## LaPtSi2 (Cmcm)
r2SCAN results
bulk modulus: 125 GPa

## Cl4Pt2Te (Pm)
rev-vdW-DF2 results
density: 6.20 g/cm³
energy above competing phases: 88 meV/atom

## HgMgSeTe (P3m1)
MACE-MPA-0 (machine-learned potential) results
formation energy: -0.6 eV/atom

## InRh2Y2 (P4/mbm)
PBE results
volume: 21 Å³/atom

## Al2CoIr (P4/mmm), on the lattice of IrRhAl2
PBE results
mean distance to the nearest neighbour: 2.584 Å
mean distance from the Co site to its 8 nearest neighbours: 2.561 Å

## B3Fe2O12Y3 (Ia-3d)
r²SCAN+U results
largest atomic moment: 4.00 μB
magnetisation: 0.00 T
lead of parallel spins over the best other order: -9 meV per magnetic atom

## Sb2O2IBr (Cm)
r²SCAN+rVV10 results
density: 5.62 g/cm³
energy above competing phases: 32 meV/atom
cohesive energy: 3.40 eV/atom

## CsN4TaW (P31c)
r2SCAN results
volume: 22 Å³/atom

## germanium containing 10^20.25 gallium atoms per cm³ and grown at 900 °C
r²SCAN results
remark: in holes, at the solubility limit
log10 of the doping limit per cm³: 20.94

## B3Ni6Ti (P63mc)
r2SCAN results
density: 7.53 g/cm³
energy above competing phases: 128 meV/atom
cohesive energy: 5.46 eV/atom
states at Fermi level: 0.35 per eV per atom

## CuI5Tl4 (I4/m)
PBEsol results
density: 7.04 g/cm³

## Co2MgMn4Ni3 (Pm)
r2SCAN results
formation energy: -0.2 eV/atom

## BaHgO2 (R-3m), -1.5% biaxial strain in the (0001) plane, other dimensions held
PBE0@PBE results
theoretical smallest direct gap: 4.873 eV

## Na3NbO4 (P1)
r2SCAN results
density: 3.49 g/cm³
cohesive energy: 4.98 eV/atom
measured: Na3NbO4 (form A, monoclinic, C2/m): density 3.84 g/cm³ (X-ray density, Z = 8, X-ray powder diffraction)

## Al3NP2 (Imm2), on the lattice of Ga3NP2
SCAN results
theoretical smallest direct gap: 0.745 eV

## white tin (Sn), +2.4% biaxial strain in the (001) plane
PBEsol results
lowest optical phonon at the zone centre (negative if imaginary): 37.68 cm⁻¹
resistivity from phonons at 300 K (in the basal plane): 9.648 μΩ cm
resistivity from phonons at 300 K (along c): 13.01 μΩ cm
electron-phonon coupling constant λ: 0.812
electrons' mean free path at 300 K: 8.280 nm
measured: unstrained Sn (I41/amd): resistivity 13.1 μΩ cm (single crystal, along c, 298 K), electron–phonon coupling constant 0.6 (by McMillan's formula, inverted McMillan formula from Tc and the Debye temperature); unstrained Sn (β, I41/amd): resistivity 9.9 μΩ cm (single crystal, in the basal plane, 298 K)

## Cs4SnF6 (Cm)
HSE06 results
theoretical band gap: 4.6 eV

## NbS2 (R-3m), sheet, 3 layers
PBE+D3(BJ) results
work function: 5.4 eV

## anatase-type O2Zr
PBE results
volume: 14 Å³/atom
measured: O2Zr (P21/c): volume 11.74 Å³/atom (diffraction)

## Al3Os2 (I4/mmm)
r2SCAN results
density of states within about 0.2 eV of the Fermi level: 0.332 states/eV per atom
Drude plasma energy (mean over directions): 4.412 eV
Drude plasma energy (in the basal plane): 5.083 eV
Drude plasma energy (along c): 2.595 eV
resistivity times mean free path, ρλ (mean over directions): 16.03 10⁻¹⁶ Ω m²
resistivity times mean free path, ρλ (in the basal plane): 12.37 10⁻¹⁶ Ω m²

## OZr3 (R-3c)
r2SCAN results
bulk modulus: 139 GPa

## AgCdLuSe3 (P3m1)
PBEsol results
density: 7.74 g/cm³

## ThPdIn (P-62m)
r2SCAN results
formation energy: -0.8 eV/atom

## zinc-blende CTi, boron replacing carbon (B_C), 1 in 16
PBEsol results
remark: doubtful
net spin moment of the cell: 0.323 μB
largest spin moment on one atom: 0.025 μB